Calculated properties

Calculations on ScHfSbO6 (P312) with DFT (r2SCAN) yield a bulk modulus K of 173 GPa.

Calculations on Ca2HfMoO6 (P21/c) with r2SCAN+U yield a bulk modulus K of 174 GPa.

Calculations on V6O13 (C2/m) with r2SCAN+U yield a bulk modulus K of 177 GPa.

With DFT (r2SCAN), we obtain for ordered BeTe0.5Se0.5 (I-42d) a bulk modulus K of 68 GPa.

Calculations on Ba2Ta6Nb9O32 (R-3) with DFT (r2SCAN) yield a bulk modulus K of 143 GPa.

Calculations on Ti6CuTe2 (P-62m) with PET-OMAD-S (machine-learned potential) yield a bulk modulus K of 122 GPa.

With DFT (r2SCAN), we obtain for SrFe2P2 (I4/mmm) a bulk modulus K of 62 GPa.

Calculations on MgCd2SSe2 (Imm2) with PET-OMat-S (machine-learned potential) yield a bulk modulus K of 48 GPa.

With DFT (r2SCAN), we obtain for Ba4ZnAl3 (Pmm2) a bulk modulus K of 24 GPa.

Calculations on Sc3SnP2 (P63/mmc) with hybrid DFT (HSE06) yield a bulk modulus K of 88 GPa.

Calculations on Bi2GeS4 (R-3m) with r2SCAN+rVV10 yield a bulk modulus K of 40 GPa.

Calculations on CaAuSb (P63/mmc) with r2SCAN+rVV10 yield a bulk modulus K of 61 GPa.

Calculations on Sc3Co4P4 (Immm) with DFT (r2SCAN) yield a bulk modulus K of 163 GPa.

Calculations on Pt5Zn (C2/m) with DFT (r2SCAN) yield a bulk modulus K of 245 GPa.

With DFT (r2SCAN), we obtain for α-bismuth tantalate a bulk modulus K of 105 GPa.

With DFT (r2SCAN), we obtain for itsiite (Ba2CaSi4B2O14) a bulk modulus K of 94 GPa.

With hybrid DFT (HSE06), we obtain for HfV2SiC4 (P3m1) a bulk modulus K of 198 GPa.

With DFT (r2SCAN), we obtain for Ti2Pd2Cu2GaAl (P-4m2) a bulk modulus K of 161 GPa.

Calculations on ZrNb2O (P4/nmm) with DFT (r2SCAN) yield a bulk modulus K of 193 GPa.

Calculations on rock-salt TiC (Fm-3m) with DFT (r2SCAN) yield a bulk modulus K of 264 GPa. Measurements on it find a bulk modulus of 242 GPa (cubic, polycrystal, 293 K).

With DFT (r2SCAN), we obtain for La3Mn2N6 (I4/mmm) a bulk modulus K of 160 GPa.

With r2SCAN+U, we obtain for orthorhombic Sr2VO4 a bulk modulus K of 77 GPa. Measurements on Sr2VO4 (I4/mmm) find a bulk modulus of 135 GPa (powder, Vinet fit).

With DFT (r2SCAN), we obtain for NiCu4Al5 (C2/m) a bulk modulus K of 134 GPa.

Calculations on As2TeSe2 (C2/m) with r2SCAN+rVV10 yield a bulk modulus K of 27 GPa.

Calculations on Sr3Lu4O9 (R32) with DFT (r2SCAN) yield a bulk modulus K of 126 GPa.

With DFT (r2SCAN), we obtain for pyrochlore yttrium dititanate (Fd-3m) a bulk modulus K of 204 GPa. As measured, Y2Ti2O7 (Fd-3m) has a bulk modulus of 170.7 GPa (single crystal, resonant ultrasound spectroscopy).

With PET-OMat-S (machine-learned potential), we obtain for TaAgGa2 (P4/mmm) a bulk modulus K of 126 GPa.

Calculations on Ba2GeSi3O10 (P21) with DFT (r2SCAN) yield a bulk modulus K of 55 GPa.

Calculations on Hf3AuN (Pm-3m) with PET-OMat-S (machine-learned potential) yield a bulk modulus K of 171 GPa.

With r2SCAN+rVV10, we obtain for As2TeO8 (P41) a bulk modulus K of 113 GPa.

Calculations on HfCoRhZn (F-43m) with DFT (r2SCAN) yield a bulk modulus K of 166 GPa.

Calculations on antiperovskite Ca3BiN with DFT (r2SCAN) yield a bulk modulus K of 59 GPa.